Computed values

At the HSE06 level, a (0 0 1)-oriented surface of tetragonal BeCdSi2P4 in I-4 (half a plane of CdSi termination above 2 P, from the bulk band edges) shows a surface electron affinity of 2.94 eV. According to HSE06, trigonal Mg2BeCd3Te6 in P3m1 (biaxially strained by -1% in the (0001) plane) has an electron effective mass of 0.15 m₀. At the r²SCAN level, Sr substituting for Hf adjacent to W substituting for Hf (Sr_Hf–W_Hf) in ordered Hf0.5Zr0.5O2 in Pc (ordered arrangement of the alloy atoms) (remark: some electrons of Sr_Hf–W_Hf(-6) may be the host's own; Sr_Hf–W_Hf(-6) may not be converged; some electrons of W_Hf(-4) may be the host's own) shows a pair binding energy (> 0 is attractive) for Sr_Hf[−2] + W_Hf[−4] → (Sr_Hf–W_Hf)[−6] of -0.49 eV. At the r²SCAN level, a neutral missing Mn atom (v_Mn) in orthorhombic ZrMnP in Pnma (Mn-rich growth conditions) shows a defect formation energy of 1.27 eV. According to HSE06 + spin-orbit coupling, electrons in Ba3HfSn2O9 in P-3m1 has a maximum S²σ/τ at 300 K of 2.3 ×10¹⁰ W/(m K² s), a maximum S²σ/τ at 600 K of 6.4 ×10¹⁰ W/(m K² s) and a maximum S²σ/τ at 900 K of 11 ×10¹⁰ W/(m K² s). At the r2SCAN+rVV10 level, triclinic Cd(C2H6OS)2(SCN)2 in P-1 (remark: without LO-TO splitting) shows a highest optical phonon frequency at Γ of 3154 cm-1. According to r²SCAN, cubic MnPd2Pb in Fm-3m (biaxially strained by +2.4% in the (001) plane) has an atomic volume of 17.4 Å3/atom. At the PBEsol level, W2Co21B6 in Fm-3m shows a ħω_p (majority spin) of 2.2 eV, a majority-spin DOS at EF of 0.34 per eV per atom, an electron-phonon coupling strength in the majority-spin channel of 0.27, a transport e-ph coupling strength of majority-spin electrons of 0.26, a spin-resolved plasma frequency (minority channel) of 1.1 eV and a N(EF) for minority spin of 0.63 per eV per atom. According to r²SCAN, CaC2-type barium dicarbide has a max. polar LO freq. of 309 cm-1. According to rev-vdW-DF2, tetragonal lanthanum carbide has an atomic volume of 16.8 Å3/atom. Measurements on LaC2 (I4/mmm) find a volume of 16.95 Å³/atom (diffraction). According to r²SCAN, orthorhombic MgAgAs in Pnma has an average Bader volume of Mg of 6.7 Å³, an average Bader volume of Ag of 20.1 Å³ and an average Bader volume of As of 30.2 Å³. According to r²SCAN, cubic Y3MgC in Pm-3m has a d ln μ/d ln V of the magnetic moment μ of -0.24 and a bulk modulus of 70.1 GPa. At the r²SCAN level, trigonal Ca6N3Br2F in P-3m1 shows a mean Bader charge on calcium atoms of 1.45 e, a mean Bader charge on nitrogen atoms of -2.03 e, a mean Bader charge on bromine atoms of -0.84 e and a mean Bader charge on fluorine atoms of -0.91 e. According to r²SCAN, trigonal Y2Au2GeSi in P3m1 has a ρλ along the worst axis of 67.9 ×10⁻¹⁶ Ω m². At the r²SCAN level, tetragonal HfGeAs in P4/nmm shows a N(EF) of 0.31 per eV per atom. According to r2SCAN+rVV10 with HSE06 band edges, Te on Sb's site in příbramite (CuSbSe2) in Pnma has a no. of unpaired e⁻ (charge +1) of 0.00, a no. of unpaired e⁻ (charge 0) of 1 and a no. of unpaired e⁻ (charge -1) of 0.00. At the PET-MAD-S 1.6+D3(BJ) (machine-learned potential) level, rhombohedral AuPbAs in R3m shows a lowest zone-center optical phonon frequency (negative if imaginary) of 49.68 cm-1. At the r2SCAN+rVV10 level, monoclinic Ag2Al2TeSe3 in C2 shows a donor level depth EC − ED (hydrogenic model) of 30.0 meV, a hydrogenic donor radius of 27.5 Å and a total (electronic + ionic) dielectric constant ε0 for screening of a point charge of 8.7. At the r²SCAN level, NiInGe in C2/m shows a ρ of 7.56 g/cm³, an E_compound − E_competing phases of 79 meV per atom, an E_coh of 3.75 eV atom⁻¹ and a N(EF) of 0.25 per eV per atom. At the r²SCAN level, tetragonal Zr2V2Rh in I4/mmm shows an absolute value of the nuclear quadrupole coupling constant of vanadium of 2.83 MHz, a highest ν_NQR(V) of 0.598 MHz, a principal component of the electric field gradient at the rhodium site of -5.76 ×10²¹ V/m² and an EFG asymmetry parameter η at the Rh site of 0.41. According to r2SCAN+rVV10, monoclinic Cs2Li2BaBr6 in C2/m has a hull distance of 88 meV per atom, an E_coh of 3.44 eV atom⁻¹ and a ρ of 3.51 g/cm³. At the HSE06 level, electron transport in cubic Rb2KHoF6 shows a thermopower S with 1e+18 carriers/cm³ at 900 K of -554 μV/K, a thermopower S with 1e+19 carriers/cm³ at 900 K of -357 μV/K and a thermopower S with 1e+20 carriers/cm³ at 900 K of -172 μV/K. At the r2SCAN+SOC level, a (1 0 1)-oriented surface of tetragonal Ti5Ru4Rh in P4/mmm (t_film = 12.0 Å) shows a DOS within ~0.2 eV of EF of 0.656 states/eV per atom. According to r²SCAN, Fe 2p core electrons in monoclinic Ca2FeN2 in C2/m (reference: LaFePO, in space group 129) has an initial-state core-level shift of 0.61 eV.